{"formula": "lithium nickel oxide", "sg": "I4₁/amd", "xc": "r2SCAN+U", "ΔEf [eV per atom]": -1.48, "experimental value": "LiNiO2 (R-3m): formation enthalpy -593.2 kJ/mol (powder, 298 K, high-temperature oxide melt drop solution calorimetry)"}
{"formula": "sodium hydride", "sg": "Fm-3m", "xc": "r2SCAN+D4", "ΔEf [eV per atom]": -0.31, "experimental value": "formation enthalpy -56.275 kJ/mol, or -0.29163 eV/atom (298.15 K)"}
{"formula": "Hf₂VCr₂N₅", "sg": "R3m", "xc": "r²SCAN", "remark": "doubtful: it includes the strain energy of another functional's geometry", "ΔEf [eV per atom]": -1.33}
{"formula": "Sn4GeC3", "sg": "P-43m", "xc": "r²SCAN", "ΔEf [eV per atom]": 0.76}
{"formula": "Ti₂VCo₃", "sg": "P-3m1", "xc": "r²SCAN", "ΔEf [eV per atom]": -0.32}
{"formula": "YBiTe₃", "sg": "R3m", "xc": "HSE06+D3", "ΔEf [eV per atom]": -0.95}
{"formula": "Ba₅Mg₄Ga₄", "sg": "I4/m", "xc": "r²SCAN", "ΔEf [eV per atom]": -0.30}
{"formula": "CuGa₃As₂Se₂", "sg": "P-4m2", "xc": "OFR2", "ΔEf [eV per atom]": -0.44}
{"formula": "Na₂CdSnSe₄", "sg": "I-4", "xc": "optB88-vdW", "ΔEf [eV per atom]": -0.73}
{"formula": "PdN₂O₂", "sg": "R-3m", "xc": "r2SCAN+rVV10", "ΔEf [eV per atom]": -0.27}
{"formula": "Ni₀.₄₉₂Ir₀.₅₀₈", "sg": "Fm-3m", "case": "random solid solution", "xc": "r²SCAN", "ΔEf [eV per atom]": 0.04}
{"formula": "TlUGeO₅", "sg": "C2/c", "xc": "r2SCAN+U", "ΔEf [eV per atom]": -2.41}
{"formula": "Sc₄AuIn₃", "sg": "P4/mmm", "xc": "r²SCAN", "ΔEf [eV per atom]": -0.61}
{"formula": "BAlIn₂N₃P", "sg": "Amm2", "xc": "r²SCAN", "ΔEf [eV per atom]": -0.36}
{"formula": "AgBiSeS", "sg": "P6₃mc", "xc": "r2SCAN+rVV10", "ΔEf [eV per atom]": -0.31}
{"formula": "1T-hafnium ditelluride", "xc": "PBE", "ΔEf [eV per atom]": -0.83}
{"formula": "ErSeF", "sg": "P4/nmm", "xc": "r²SCAN", "ΔEf [eV per atom]": -2.93}
{"formula": "K₅Bi₂F₁₂", "sg": "C2/m", "xc": "r²SCAN", "ΔEf [eV per atom]": -2.71}
{"formula": "Hf₃NbZn₈", "sg": "P3m1", "xc": "r²SCAN", "ΔEf [eV per atom]": -0.26}
{"formula": "NbPd₁₄In", "sg": "P4/mmm", "xc": "r²SCAN", "ΔEf [eV per atom]": -0.26}
{"formula": "Ge₂Se₅", "sg": "P4₁2₁2", "xc": "r2SCAN+rVV10", "ΔEf [eV per atom]": -0.19}
{"formula": "Ga3AlSb4", "sg": "I-42m", "xc": "r²SCAN", "ΔEf [eV per atom]": -0.24}
{"formula": "Zr3Fe8In", "sg": "R3m", "xc": "r²SCAN", "ΔEf [eV per atom]": -0.17}
{"formula": "PdP₄F₁₂", "sg": "I-43m", "xc": "r2SCAN+rVV10", "ΔEf [eV per atom]": -2.46}
{"formula": "Cs₂TlWCl₆", "sg": "Fm-3m", "xc": "r2SCAN+U+rVV10", "ΔEf [eV per atom]": -1.63}
{"formula": "Sc2MnPd", "sg": "P4/mmm", "xc": "r²SCAN", "ΔEf [eV per atom]": -0.48}
{"formula": "UGeSe", "sg": "I4/mmm", "xc": "r²SCAN", "remark": "doubtful", "ΔEf [eV per atom]": -1.07}
{"formula": "Na₂ScReO₆", "sg": "R-3", "xc": "r²SCAN", "ΔEf [eV per atom]": -2.40}
{"formula": "Mg₂Ag₇Sn₂", "sg": "C2/m", "xc": "r²SCAN", "ΔEf [eV per atom]": -0.02}
{"formula": "L12 niobium trialuminide", "xc": "RPA@r2SCAN", "ΔEf [eV per atom]": -0.28, "experimental value": "NbAl3 (I4/mmm): formation enthalpy -28.4 kcal/mol (298 K)"}
{"formula": "Ac₂Ge₂O₇", "sg": "P1", "xc": "r²SCAN", "ΔEf [eV per atom]": -2.82}
{"formula": "SbBO₃", "sg": "P2₁/c", "xc": "r2SCAN+rVV10", "ΔEf [eV per atom]": -2.00}